Calculated properties

| compound | symmetry | case | lab value | method | remark | mean atomic volume [A^3/atom] |
|---|---|---|---|---|---|---|
| PtCu₂ | C2/m | - | - | DFT (PBEsol) | - | 12.7 |
| NaInZrF₆ | P312 | - | - | LDA+U | doubtful: it relaxed to a cell whose proportions differ from the given one's by over 8% | 16.6 |
| LiAcMgPt₂ | I-4m2 | - | - | r2SCAN meta-GGA | - | 21.1 |
| Ca₃Ga₃Si₂ | Cmcm | - | - | r2SCAN meta-GGA | - | 22.6 |
| Cs₃Re₂NCl₁₀ | I4/mmm | - | - | r²SCAN+rVV10 | - | 29.5 |
| RuNi5 | Amm2 | +2.4% biaxial strain in the (010) plane | - | r2SCAN meta-GGA | doubtful | 11.5 |
| K₂FeF₅ | Pnma | - | volume = 15.15 Å³/atom (296 K, diffraction) | r²SCAN+U | - | 14.9 |
| Ce₃LuTe₂SeS | Pm | - | - | MACE-MPA-0 (machine-learned potential) | - | 27.2 |